According to BLYP, RbIrSe2 (R-3m) has a volume of 26.3 Å³ per atom.
At the SOGGA level, tetragonal YNiHgSi2 (I-4m2, #119) shows a lowest optical phonon at the zone centre (negative if imaginary) of 88.73 cm⁻¹.
According to DFT-r2SCAN, Ni5Pt2 (C2/m) has a magnetisation of 0.65 T and a spin polarisation at Fermi level of -75 %.
According to RPA@r²SCAN, WMoAsPBr2 (P3m1) (1 + 1 superlattice) has a formation energy of -0.17 eV per atom.
According to r²SCAN+rVV10, orthorhombic Ga2O3 (Pbca, #61) has a calculated smallest direct gap of 3.397 eV. In experiments on Ga2O3 (β, C2/m), the smallest direct gap is 4.9 eV (ARPES).
According to PBE0, rhombohedral CrBr3 has a calculated least direct gap of 3.98 eV. As measured, it has an optical gap of 1.48 eV (1.6 K, photoluminescence).
According to DFT-r2SCAN, cubic ordered Cs0.25Na0.75PaO3 (Im-3, #204) has a formation energy of -3.29 eV per atom.
At the DFT-r2SCAN level, tetragonal In4GaBi (P4/mmm, #123) shows an interband ε2 (0.5 eV) of 206, an interband ε2 (0.75 eV) of 103, an interband ε2 (1 eV) of 68, an interband ε2 (1.25 eV) of 38, an interband ε2 (1.5 eV) of 27 and an interband ε2 (2 eV) of 17.
At the DFT-HSE06 level, tetragonal TlOsO4 (I4_1/a, #88) shows a calculated band gap of 1.11 eV.
At the DFT-r2SCAN level, CeRhAl4Si2 (P4/mmm) shows a field gradient Vzz (Rh) of 1.93 ×10²¹ V/m², a field gradient's asymmetry (Rh) of 0.54, a field gradient Vzz (Al) of 3.09 ×10²¹ V/m², a field gradient's asymmetry (Al) of 0.73, a quadrupole coupling size (Al) of 10.9 MHz and a highest NQR line (Al) of 3.03 MHz.
According to r²SCAN with spin–orbit coupling, holes in tetragonal AgCuZnSiTe4 (I-4, #82) (remark: The undoped crystal's own electrons and holes change the coefficient by 10 μV/K or more up to 10¹⁹ per cm³ at 600 K and up to 10¹⁹ at 900 K, and the second set's often at heavier doping and lower temperature too. Those values, of which some even have their sign reversed, hang on the gap, and on giving electrons and holes the same relaxation time. r2SCAN usually makes a gap too narrow. HSE06 gives these bands a gap of 0.79 eV) has a Seebeck coefficient at 900 K (doping 1e+18 per cm³) of -87 μV/K, a Seebeck coefficient at 900 K (doping 1e+19 per cm³) of 144 μV/K, a Seebeck coefficient at 900 K (doping 1e+20 per cm³) of 233 μV/K and a Seebeck coefficient at 900 K (doping 1e+21 per cm³) of 110 μV/K.
According to DFT-r2SCAN, cristobalite-type GeO2 (P4_12_12, #92) has a field gradient Vzz (Ge) of -2.08 ×10²¹ V/m², a field gradient's asymmetry (Ge) of 0.14, a quadrupole coupling size (Ge) of 9.83 MHz, a highest NQR line (Ge) of 1.64 MHz, a field gradient Vzz (O) of 12.2 ×10²¹ V/m² and a field gradient's asymmetry (O) of 0.58.